Within PBEsol, NbTaSe5 in P2/m is found to have an a of 6.178 Å, a length of lattice vector b of 3.952 Å, a c-axis lattice parameter of 16.05 Å, a mass density of 5.665 g/cm^3, a mean nearest-neighbor separation of 2.427 Å and a β (conventional cell) of 90.06 deg.
Within PBE, Sc2MnNi20C6 in Fm-3m is found to have an a of 10.47 Å.
cristobalite-type boron arsenate ((110) biaxial strain, ε = +0.75%) was studied in PBEsol, where its a equals 4.528 Å, its c-axis lattice parameter equals 6.864 Å, its mass density equals 3.533 g/cm^3, its mean nearest-neighbor separation equals 1.514 Å, its shortest bond length from O to its first coordination sphere equals 1.474 Å and its maximum first-shell bond length around oxygen equals 1.474 Å. Measurements on unstrained BAsO4 (I-4) find a = 4.466, c = 6.814 Å (diffraction) and a density of 3.64 g/cm³.
Within PBEsol, delafossite copper aluminum oxide in R-3m is found to have an a of 2.851 Å, a c-axis lattice parameter of 16.93 Å, a mass density of 5.124 g/cm^3, a mean nearest-neighbor separation of 1.869 Å and a mean separation ⟨d⟩ between aluminum and its 6 closest neighbors of 1.908 Å. In experiments on it, a = 2.854, c = 16.926 Å (delafossite, single crystal, hexagonal setting, single-crystal X-ray diffraction) and the density is 5.104 g/cm³ (rhombohedral, X-ray).
CdO in Fm-3m (+0.75% biaxial strain in the (111) plane) was studied in PBEsol, where its a equals 4.701 Å, its mass density equals 8.211 g/cm^3, its mean nearest-neighbor separation equals 2.351 Å, its shortest bond length from Cd to its first coordination sphere equals 2.351 Å, its maximum first-shell bond length around cadmium equals 2.351 Å and its relative change in the (111) interplanar spacing equals -0.819 %. As measured, unstrained CdO (Fm-3m) has a = 4.696 Å (diffraction). As measured, unstrained CdO (rock-salt, Fm-3m) has a density of 8.2 g/cm³.
rock-salt strontium sulfide (under 3 GPa) was studied in PBEsol, where its a equals 5.877 Å, its mass density equals 3.917 g/cm^3, its mean nearest-neighbor separation equals 2.938 Å, its shortest bond length from Sr to its first coordination sphere equals 2.938 Å, its maximum first-shell bond length around strontium equals 2.938 Å and its relative volume change equals -4.916 %. Experimentally, SrS (Fm-3m) at ambient pressure has a density of 3.643 g/cm³. Experimentally, SrS (cubic, Fm-3m) at ambient pressure has a = 6.02 Å.
Within PBEsol, gray antimony (Sb) ((0001) biaxial strain, ε = +2%) is found to have an a of 4.409 Å, a c-axis lattice parameter of 10.85 Å, a mass density of 6.644 g/cm^3, a mean nearest-neighbor separation of 2.949 Å, a shortest bond length from Sb to its first coordination sphere of 2.949 Å and a maximum first-shell bond length around antimony of 3.316 Å. When unstrained Sb (R-3m) is measured, the density is 6.69 g/cm³ (300 K). When unstrained Sb (rhombohedral, R-3m) is measured, a = 4.31, c = 11.25 Å.
cubic trivanadium silicide (under 12 GPa) was studied in r²SCAN, where its a equals 4.596 Å, its mass density equals 6.189 g/cm^3, its mean nearest-neighbor separation equals 2.366 Å, its shortest bond length from V to its first coordination sphere equals 2.298 Å, its maximum first-shell bond length around vanadium equals 2.814 Å and its relative volume change equals -5.153 %. In the lab, V3Si (Pm-3n) at ambient pressure shows a = 4.738 Å (diffraction) and a density of 5.74 g/cm³ (specific gravity).
Within PBEsol, AlScN2 in R3m (uniaxially strained by -1.6% along [1-100]) is found to have an a of 3.216 Å, a c-axis lattice parameter of 16.22 Å, a mass density of 3.389 g/cm^3, a mean nearest-neighbor separation of 1.942 Å, a shortest bond length from Al to its first coordination sphere of 1.895 Å and a maximum first-shell bond length around aluminum of 1.966 Å.
Within PBEsol, Zn2STe in P-4m2 ((001) biaxial strain, ε = +2.4%) is found to have an a of 4.148 Å, a c-axis lattice parameter of 5.522 Å, a mass density of 5.075 g/cm^3, a mean nearest-neighbor separation of 2.446 Å, a shortest bond length from Te to its first coordination sphere of 2.598 Å and a maximum first-shell bond length around tellurium of 2.598 Å.
magnesium silver antimonide in F-43m was studied in PBEsol, where its a equals 6.471 Å, its mass density equals 6.224 g/cm^3, its mean nearest-neighbor separation equals 2.802 Å, its shortest bond length from Mg to its first coordination sphere equals 2.802 Å and its maximum first-shell bond length around magnesium equals 2.802 Å.
rock-salt RbI in Fm-3m was studied in PBEsol, where its a equals 7.301 Å, its mass density equals 3.624 g/cm^3, its mean nearest-neighbor separation equals 3.651 Å and its mean separation ⟨d⟩ between rubidium and its 6 closest neighbors equals 3.651 Å. Experiment gives RbI (Fm-3m) a = 7.34 Å (298 K) and a density of 3.56 g/cm³ (273 K).